Calculated properties

With r²SCAN+rVV10, we obtain for Ba2H3Br (P-3m1) a magnetic moment per atom of 0.00 Bohr magnetons per atom.
Calculations on PdS₅Si₂ (Cm, No. 8) with hybrid DFT (HSE06) yield a theoretical bandgap of 2.40 eV.
Calculations on ordered ZnS₀.₅Te₀.₅ (P3m1, No. 156) (at 0.5 GPa) with DFT (PBEsol) yield a theoretical bandgap of 0.24 eV. Experimentally, ZnS0.5Te0.5 (alloy) at ambient pressure has a band gap of 2.36 eV.
With DFT (PBEsol), we obtain for BiCu₂Pt (F4̄3m, No. 216) (wavelength: 633, thickness: 10) a plasma energy (minimum over polarisation directions) of 5.30 eV, a R(633 nm) of 68 %, a plasmonic quality factor −ε1/ε2 at 633 nm of 0.35, a CIE 1976 lightness (L*) of 85, a CIE a* of 2 and a b* (yellowness/blueness) of 4.
With DFT (r2SCAN), we obtain for AgZn (Pnma, No. 62) a volume per atom of 15.6 A^3/atom. As measured, AgZn (Pm-3m) has a volume of 15.72 Å³/atom (diffraction).
With HSE06+D3(BJ), we obtain for B1 NSc a theoretical bandgap of 0.93 eV. Experimentally, it has a band gap of 0.9 eV.
With DFT (r2SCAN), we obtain for AgF₄Na (I4/mcm, No. 140) a calculated density of 4.35 g/cm^3, an energy above the convex hull of competing phases of -87 meV per atom and an E_coh per atom of 3.13 eV atom⁻¹. Experimentally, it has a density of 4.23 g/cm³ (KBrF4 type, powder, X-ray density).
Calculations on a two-dimensional structure of BN (P6̄m2, No. 187) (3 layers) with DFT (PBEsol) yield a CBM depth below vacuum of 1.61 eV. Experiment gives BN (cubic, F-43m) a surface electron affinity of -0.3 eV.
Calculations on FeGeMn₂ (F4̄3m, No. 216) with DFT (r2SCAN) yield a calculated density of 7.68 g/cm^3, an energy above the convex hull of competing phases of 88 meV per atom, an E_coh per atom of 3.80 eV atom⁻¹ and a Fermi-level density of states of 0.59 per eV per atom.
With revPBE, we obtain for PtZn (Pm3̄m, No. 221) an E_form of -0.50 eV atom⁻¹.
Calculations on BiGaO₃ (R3c, No. 161) with DFT (r2SCAN) yield an E_form of -1.65 eV atom⁻¹.
With DFT (PBE), we obtain for AlB2-type B₂Zr (P6/mmm, No. 191) (-2.4% biaxial strain in the (11-20) plane) a volume per atom of 9.8 A^3/atom. Experimentally, unstrained B2Zr (P6/mmm) has a volume of 10.18 Å³/atom (diffraction).